{"compound": "Na2YSbO4", "space_group": "P2/m", "method": "DFT-PBEsol", "remark": "without LO-TO splitting", "ω_max(Γ) [cm⁻¹]": 474}
{"compound": "Sn2(SO4)F2·H2O", "space_group": "P21/c", "method": "r²SCAN+rVV10", "second-order elastic constant C44 [GPa]": 18.1, "second-order elastic constant C55 [GPa]": 10.2, "second-order elastic constant C66 [GPa]": 12.3, "second-order elastic constant C15 [GPa]": -0.9, "second-order elastic constant C25 [GPa]": -1.5, "second-order elastic constant C35 [GPa]": -6.5}
{"compound": "Ti2MoGa3", "space_group": "Cmmm", "method": "DFT (r2SCAN)", "second-order elastic constant C11 [GPa]": 249, "second-order elastic constant C12 [GPa]": 56.6, "second-order elastic constant C13 [GPa]": 146, "second-order elastic constant C22 [GPa]": 280, "second-order elastic constant C23 [GPa]": 83.2, "second-order elastic constant C33 [GPa]": 212}
{"compound": "Ti2Cu5Pd", "space_group": "I4/mmm", "method": "DFT-PBEsol", "ν_H": 0.390, "polycrystalline longitudinal sound velocity [km s⁻¹]": 4.988, "shear sound speed (polycrystalline) [km s⁻¹]": 2.118, "elastic Debye temperature θ_D [K]": 302.2}
{"compound": "orthorhombic U", "measured": "shear modulus 70.6 GPa, Young's modulus 201 GPa (α, polycrystal, 298 K, swaged and annealed), Poisson's ratio 0.24, longitudinal speed of sound 3.5 km/s", "method": "DFT (r2SCAN)", "density of electronic states g(E) within roughly 0.2 eV on either side of the Fermi level [states/eV per atom]": 1.951, "average Fermi velocity [10⁵ m/s]": 3.013, "G_VRH [GPa]": 122.1, "polycrystalline Young's modulus (Hill) [GPa]": 292.7, "ν_H": 0.199, "polycrystalline longitudinal sound velocity [km s⁻¹]": 4.013}
{"compound": "CaTl2I4", "space_group": "C2/m", "method": "G0W0+BSE", "refractive index n at 589 nm with electron-hole interaction": 2.325}
{"compound": "Y4ScTe5", "space_group": "I4/mmm", "method": "r²SCAN+rVV10", "second-order elastic constant C11 [GPa]": 102, "second-order elastic constant C12 [GPa]": 59.0, "second-order elastic constant C13 [GPa]": 49.4, "second-order elastic constant C33 [GPa]": 86.7, "second-order elastic constant C44 [GPa]": 19.7, "second-order elastic constant C66 [GPa]": 81.0}
{"compound": "TaS2(0001) on top of Ca2V2O7(001)", "method": "r²SCAN+rVV10 with HSE06 band edges", "remark": "this method failed a lab check: a barrier's change between two metals on one substrate", "n-type Schottky barrier [eV]": 2.85, "p-type Schottky barrier [eV]": 1.66}
{"compound": "KCrSnSe4", "space_group": "Pm", "method": "r²SCAN+rVV10", "average net Bader charge per K atom [e]": 0.82, "average net Bader charge per Cr atom [e]": 1.28, "average net Bader charge per Sn atom [e]": 1.40, "average net Bader charge per Se atom [e]": -0.88}
{"compound": "LaSnSbO6", "space_group": "P312", "method": "DFT (r2SCAN)", "fixed-lattice dE_VBM/dT at 300 K [meV/K]": 0.66, "zero-point shift ΔE_VBM without lattice expansion [meV]": 357, "VBM renormalization at 300 K without thermal expansion [meV]": 483}
{"compound": "PrP3O9", "space_group": "C2221", "method": "DFT (r2SCAN)", "remark": "signs depend on the cell's orientation", "electronic contribution to the Pockels coefficient r63 [pm/V]": -0.22, "electronic contribution to the Pockels coefficient r41 [pm/V]": -0.23, "electronic contribution to the Pockels coefficient r52 [pm/V]": -0.23}
{"compound": "LiVS2", "space_group": "P-3m1", "system": "neutral Li vacancy, Li-rich", "method": "DFT (r2SCAN)", "unrelaxed formation energy E_f [eV]": 2.57}
{"compound": "Pb3Bi2Te2Se4", "space_group": "R-3m", "method": "r²SCAN+rVV10", "second-order elastic constant C11 [GPa]": 80.6, "second-order elastic constant C12 [GPa]": 22.0, "second-order elastic constant C13 [GPa]": 25.0, "second-order elastic constant C33 [GPa]": 45.3, "second-order elastic constant C44 [GPa]": 25.3, "second-order elastic constant C14 [GPa]": -12.3}
{"compound": "SrGe2I6", "space_group": "C2/m", "method": "rev-vdW-DF2", "conduction-band effective mass [mₑ]": 0.46}
{"compound": "roquesite (CuInS2)", "measured": "volume 21.20 Å³/atom (diffraction)", "method": "r²SCAN+rVV10", "volume per atom [Å^3/atom]": 21}
{"compound": "HfCuAg2", "space_group": "P4/nmm", "method": "DFT (r2SCAN)", "magnetization M [μ_B/atom]": 0.0}
{"compound": "NbPd8Zn2", "space_group": "C2/m", "method": "DFT (r2SCAN)", "volume per atom [Å^3/atom]": 15}
{"compound": "monolayer MoS2 on NbS2", "method": "r²SCAN+rVV10 with HSE06 band edges", "remark": "this method failed a lab check: a barrier's change between two contacts, against spectra", "n-type Schottky barrier [eV]": 1.72, "p-type Schottky barrier [eV]": 0.358}
{"compound": "amorphous O-Hf-Si-N (18.2 at.% Hf, 18.2 at.% Si and 18.2 at.% N, balance O)", "system": "silver interstitial defect (Ag_{i}), arithmetic mean over sites", "method": "hybrid DFT (HSE06)", "remark": "this method failed its lab check in oxides; a learned potential made the glass; the carrier often lies away from the defect", "(+2/+1) CTL above the VBM [eV]": 0.58, "(+2/+1) CTL below the CBM [eV]": 3.81}
{"compound": "EuHgGeSe4", "space_group": "Ama2", "method": "r²SCAN+rVV10", "average net Bader charge per Eu atom [e]": 1.53, "average net Bader charge per Hg atom [e]": 0.44, "average net Bader charge per Ge atom [e]": 1.02, "average net Bader charge per Se atom [e]": -0.75}
{"compound": "Na3Ag3W2O6F6", "space_group": "R-3", "system": "hydrogen interstitial defect (H_{i})", "method": "r²SCAN with HSE06 band edges", "ZPL energy for hole capture by the -1 charge state [eV]": 2.35, "relaxation energy for hole capture in charge state -1 [eV]": 1.21, "E_em (radiative h⁺ capture, initial charge -1) [eV]": 1.15, "emission linewidth at 300 K for hole capture by the -1 charge state [eV]": 0.62}
{"compound": "Lu2TiO5", "space_group": "Pnma", "method": "r²SCAN shifted to the HSE06 gap", "long-wavelength limit of the optical refractive index n_∞": 2.07, "electronic dielectric constant": 4.30, "index of refraction at 589 nm": 2.12, "long-wavelength birefringence": 0.083, "birefringence at 589 nm": 0.093, "Abbe number": 33}
{"compound": "YFe2Al2B", "space_group": "P4/mmm", "method": "r²SCAN + SOC", "orbital moment μ_L of Fe with magnetisation parallel to [1 −1 0] [μB]": 0.047}
{"compound": "Fe4Co3", "space_group": "C2/m", "method": "DFT (r2SCAN)", "magnetization M [μ_B/atom]": 2.4}
{"compound": "Mg6SeS5", "space_group": "C2/m", "system": "lithium-for-magnesium substitution (LiMg), Wyckoff site 4i, x = 0.26, y = 0, z = 0.75", "method": "r²SCAN with HSE06 band edges", "remark": "further charges may be stable", "(0/-1) CTL above the VBM [eV]": 0.52, "(0/-1) CTL below the CBM [eV]": 3.02}
{"compound": "LaPd3(100)/PbS(100)", "method": "r²SCAN+rVV10", "remark": "this method failed a lab check: work of separation", "work of separation [J m-2]": 1.63}
{"compound": "amorphous Y0.9Ba0.1O0.88N0.38 on 4H-SiC", "method": "r²SCAN with hybrid band edges", "remark": "a learned potential made the glass; this method failed a lab check: barrier for electrons", "CBO (barrier for electrons) [eV]": -0.106}
{"compound": "K2MnPo2", "space_group": "Ibam", "method": "r²SCAN+rVV10", "volume per atom [Å^3/atom]": 38}
{"compound": "TlSrHfSbO6", "space_group": "F-43m", "method": "DFT (r2SCAN)", "volume per atom [Å^3/atom]": 13}
{"compound": "monoclinic FeAsO4", "measured": "density 4.32 g/cm³ (monoclinic, single crystal, specific gravity)", "method": "r²SCAN+rVV10", "density ρ [g/cm^3]": 4.38, "formation energy with respect to competing phases [meV per atom]": 29, "E_coh [eV/atom]": 4.70}
{"compound": "HgCd3Se4", "space_group": "P-43m", "method": "r²SCAN and r²SCAN+rVV10", "electronic dielectric constant": 7.79, "ionic dielectric constant ε_ion": 5.35, "optical index n": 2.79, "double refraction": 0.000, "electronic zero-frequency reflectivity R(0)": 0.223, "high-frequency polarizability α_∞ [Å³ per formula unit]": 37.8}
{"compound": "Tl2HfBr4F2", "space_group": "C2/m", "method": "r²SCAN+rVV10", "average net Bader charge per Tl atom [e]": 0.77, "average net Bader charge per Hf atom [e]": 2.55, "average net Bader charge per Br atom [e]": -0.64, "average net Bader charge per F atom [e]": -0.77}